Simulation summary

Compound & Symmetry & System & Theory & Theoretical band gap [eV] & observed \\
\hline
LaCe₃O₄ & Pm3̄m & - & DFT-HSE06 & 0.00 & - \\
Li₈CoO₅F & P1 & - & r2SCAN+U & 2.03 & - \\
InGaS₃ & P6₁ & at 4.5 GPa & M08-SO & 5.29 & InGaS3 (P61) at ambient pressure: band gap 2.73 eV (imaging spectroscopic ellipsometry) \\
Tl₂AuAsSe₄ & C2 & - & r2SCAN+rVV10 & 0.92 & - \\
K₄U₃Se₉ & P321 & - & DFT-HSE06 & 1.41 & - \\
ordered TiS₀.₈Se₁.₂ & C2/m & C2/m ordering, 53% unlike pairs & r2SCAN+D3(BJ) & 0.00 & - \\
VWPd₂ & Cmmm & - & optB86b-vdW & 0.00 & - \\
La3Ni2N3P2 & I4/mmm & (100) surface, 3.8 Å film & r2SCAN+rVV10 & 0.00 & - \\